Calculated properties

crystal & symmetry & observed & method & remark & Pugh's ductility index (B/G) & longitudinal wave velocity [km/s] & S-wave velocity V$_{S}$ [km/s] & average speed of sound [km/s] & Debye temperature (Θ$_{D}$) [K] & κ$_{min}$ [W m-1 K-1] \\
\hline
GaPt$_{4}$Sc$_{2}$Si & Amm2, no. 38 & - & r²SCAN & metallic, and in good metals electrons carry most of the heat & 2.61 & 4.64 & 2.33 & 2.62 & 308 & 0.81 \\
MnSSeZn & R3m, no. 160 & - & r²SCAN & - & 2.72 & 4.66 & 2.31 & 2.59 & 275 & 0.65 \\
AuNiSi$_{2}$Y & I-4m2, no. 119 & - & r²SCAN & metallic, and in good metals electrons carry most of the heat & 2.18 & 5.26 & 2.81 & 3.14 & 367 & 0.93 \\
AgI$_{3}$Tl$_{2}$ & R-3, no. 148 & longitudinal speed of sound = 2.169 km/s (polycrystal, 96% dense, 300 K, pulse-echo), transverse speed of sound = 1.138 km/s (polycrystal, 96% dense, 300 K, pulse-echo) & r2SCAN+rVV10 & - & 2.49 & 2.18 & 1.12 & 1.25 & 115 & 0.23 \\
CsV2O5 & P21/c & - & r2SCAN+U & - & 1.56 & 3.72 & 2.19 & 2.42 & 279 & 0.67 \\
Au$_{3}$CaLa & Cmcm, no. 63 & - & r²SCAN & metallic, and in good metals electrons carry most of the heat & 5.07 & 2.87 & 1.13 & 1.28 & 131 & 0.34 \\
Ag$_{3}$Bi$_{3}$GeS$_{8}$ & R-3m, no. 166 & - & r²SCAN & - & 2.95 & 3.80 & 1.83 & 2.06 & 216 & 0.51 \\
NdCo2Al8 & Pbam & - & r²SCAN & metallic, and in good metals electrons carry most of the heat & 1.45 & 6.90 & 4.13 & 4.57 & 540 & 1.3 \\
HfTi8 & I4/mmm & - & r²SCAN & metallic, and in good metals electrons carry most of the heat & 2.73 & 5.32 & 2.64 & 2.96 & 337 & 0.86 \\
Ti5IrZn2 & I4/mmm & - & r²SCAN & metallic, and in good metals electrons carry most of the heat & 2.40 & 5.45 & 2.82 & 3.16 & 377 & 0.99 \\
barium nitride hydride & R-3m, no. 166 & - & r²SCAN & - & 1.71 & 3.54 & 2.03 & 2.26 & 233 & 0.51 \\
Ba2YInSe5 & Cmc21 & - & r2SCAN+rVV10 & - & 1.75 & 3.62 & 2.06 & 2.29 & 220 & 0.45 \\
BaCaFe$_{4}$O$_{8}$ & P-31m, no. 162 & - & r2SCAN+U & - & 2.50 & 5.95 & 3.04 & 3.40 & 421 & 1.2 \\
TaMnNi4 & F-43m & - & r²SCAN & metallic, and in good metals electrons carry most of the heat & 1.78 & 5.93 & 3.36 & 3.74 & 485 & 1.3 \\
Co$_{2}$NiZr$_{8}$ & C2/m, no. 12 & - & r²SCAN & metallic, and in good metals electrons carry most of the heat & 2.97 & 4.75 & 2.29 & 2.58 & 285 & 0.72 \\
PdPt$_{5}$Sc$_{6}$ & Cmmm, no. 65 & - & r²SCAN & metallic, and in good metals electrons carry most of the heat & 3.34 & 4.38 & 2.02 & 2.28 & 260 & 0.69 \\